* Ca2MgSe3 [Immm]: r²SCAN phonon contribution to the entropy (T = 50 K) 20.4 J/(mol K), phonon contribution to the entropy (T = 100 K) 72.0 J/(mol K), phonon contribution to the entropy (T = 200 K) 155.4 J/(mol K), phonon contribution to the entropy (T = 298 K) 210.6 J/(mol K), phonon contribution to the entropy (T = 600 K) 312.6 J/(mol K), phonon contribution to the entropy (T = 1000 K) 388.2 J/(mol K)
* Y6MoO12 [R-3]: r²SCAN phonon contribution to the entropy (T = 50 K) 21 J/(mol K), phonon contribution to the entropy (T = 100 K) 87 J/(mol K), phonon contribution to the entropy (T = 200 K) 245 J/(mol K), phonon contribution to the entropy (T = 298 K) 380 J/(mol K), phonon contribution to the entropy (T = 600 K) 669 J/(mol K), phonon contribution to the entropy (T = 1000 K) 902 J/(mol K)
* Al2O3 [C2/m]: r²SCAN phonon contribution to the entropy (T = 50 K) 2.0 J/(mol K), phonon contribution to the entropy (T = 100 K) 10.0 J/(mol K), phonon contribution to the entropy (T = 200 K) 35.5 J/(mol K), phonon contribution to the entropy (T = 298 K) 62.5 J/(mol K), phonon contribution to the entropy (T = 600 K) 130.0 J/(mol K), phonon contribution to the entropy (T = 1000 K) 188.5 J/(mol K); vs measured: Al2O3 (R-3c): standard entropy 50.9 J/(mol K) (298.15 K, evaluated compilation)
* AgCoS2 [R-3m]: r²SCAN phonon contribution to the entropy (T = 50 K) 16.8 J/(mol K), phonon contribution to the entropy (T = 100 K) 38.8 J/(mol K), phonon contribution to the entropy (T = 200 K) 80.4 J/(mol K), phonon contribution to the entropy (T = 298 K) 112.8 J/(mol K), phonon contribution to the entropy (T = 600 K) 177.6 J/(mol K), phonon contribution to the entropy (T = 1000 K) 227.6 J/(mol K)
* Ca6PtO8 [Fm-3m]: r²SCAN phonon contribution to the entropy (T = 50 K) 10 J/(mol K), phonon contribution to the entropy (T = 100 K) 57 J/(mol K), phonon contribution to the entropy (T = 200 K) 180 J/(mol K), phonon contribution to the entropy (T = 298 K) 291 J/(mol K), phonon contribution to the entropy (T = 600 K) 524 J/(mol K), phonon contribution to the entropy (T = 1000 K) 708 J/(mol K)
* AlAsS3 [C2/m]: r2SCAN+rVV10 phonon contribution to the entropy (T = 50 K) 20.0 J/(mol K), phonon contribution to the entropy (T = 100 K) 48.0 J/(mol K), phonon contribution to the entropy (T = 200 K) 100.5 J/(mol K), phonon contribution to the entropy (T = 298 K) 141.5 J/(mol K), phonon contribution to the entropy (T = 600 K) 222.5 J/(mol K), phonon contribution to the entropy (T = 1000 K) 284.5 J/(mol K)
* YSnF7 [P21/c]: r²SCAN phonon contribution to the entropy (T = 50 K) 17.1 J/(mol K), phonon contribution to the entropy (T = 100 K) 62.1 J/(mol K), phonon contribution to the entropy (T = 200 K) 152.1 J/(mol K), phonon contribution to the entropy (T = 298 K) 221.4 J/(mol K), phonon contribution to the entropy (T = 600 K) 363.6 J/(mol K), phonon contribution to the entropy (T = 1000 K) 474.3 J/(mol K)
* Sr2ZnGe2OS6 [P-421m]: r²SCAN phonon contribution to the entropy (T = 50 K) 37 J/(mol K), phonon contribution to the entropy (T = 100 K) 116 J/(mol K), phonon contribution to the entropy (T = 200 K) 253 J/(mol K), phonon contribution to the entropy (T = 298 K) 354 J/(mol K), phonon contribution to the entropy (T = 600 K) 550 J/(mol K), phonon contribution to the entropy (T = 1000 K) 700 J/(mol K)
* Pt2Ga3 [P-3m1]: r²SCAN phonon contribution to the entropy (T = 50 K) 28.5 J/(mol K), phonon contribution to the entropy (T = 100 K) 78.5 J/(mol K), phonon contribution to the entropy (T = 200 K) 151.5 J/(mol K), phonon contribution to the entropy (T = 298 K) 198.0 J/(mol K), phonon contribution to the entropy (T = 600 K) 283.5 J/(mol K), phonon contribution to the entropy (T = 1000 K) 347.0 J/(mol K)
* FeAsP [Pmn21]: r²SCAN phonon contribution to the entropy (T = 50 K) 1.8 J/(mol K), phonon contribution to the entropy (T = 100 K) 11.7 J/(mol K), phonon contribution to the entropy (T = 200 K) 39.3 J/(mol K), phonon contribution to the entropy (T = 298 K) 62.7 J/(mol K), phonon contribution to the entropy (T = 600 K) 110.7 J/(mol K), phonon contribution to the entropy (T = 1000 K) 147.9 J/(mol K)
* PdGaTeO6 [C2/c]: r²SCAN phonon contribution to the entropy (T = 50 K) 7.2 J/(mol K), phonon contribution to the entropy (T = 100 K) 31.5 J/(mol K), phonon contribution to the entropy (T = 200 K) 93.6 J/(mol K), phonon contribution to the entropy (T = 298 K) 151.2 J/(mol K), phonon contribution to the entropy (T = 600 K) 282.6 J/(mol K), phonon contribution to the entropy (T = 1000 K) 391.5 J/(mol K)
* CdSiN2 [I-42d]: r²SCAN phonon contribution to the entropy (T = 50 K) 5.2 J/(mol K), phonon contribution to the entropy (T = 100 K) 17.6 J/(mol K), phonon contribution to the entropy (T = 200 K) 43.2 J/(mol K), phonon contribution to the entropy (T = 298 K) 66.0 J/(mol K), phonon contribution to the entropy (T = 600 K) 120.4 J/(mol K), phonon contribution to the entropy (T = 1000 K) 167.6 J/(mol K)